compound; space group; system; functional; volume [Å³ per atom]; experimental value
Pd7Ni2Sn2Sb; P-3m1; at 8 GPa; PET-MAD-S 1.6 (machine-learned potential); 15; -
rhombohedral sodium calcium beryllium fluoride Na2CaBe2F8; R-3m; -; DFT-HSE06; 11; -
GeSi7; Cm; -0.8% biaxial strain in the (010) plane; DFT-PBEsol; 20; -
orthorhombic Bi2SbS4; Imma; -1% [100] uniaxial strain; DFT-HSE06; 26; -
CoGa3; P42/mnm; -; DFT-r2SCAN; 15; volume = 15.64 Å³/atom (diffraction)
orthorhombic yttrium cobalt boride Y2Co5B4; Fmmm; -; DFT-r2SCAN; 11; -
monoclinic iron nickel arsenide Fe4Ni15As; C2/m; -; DFT-r2SCAN; 11; -
rhombohedral Sr2Au6Ga3 intermetallic; R-3c; -; DFT-r2SCAN; 21; -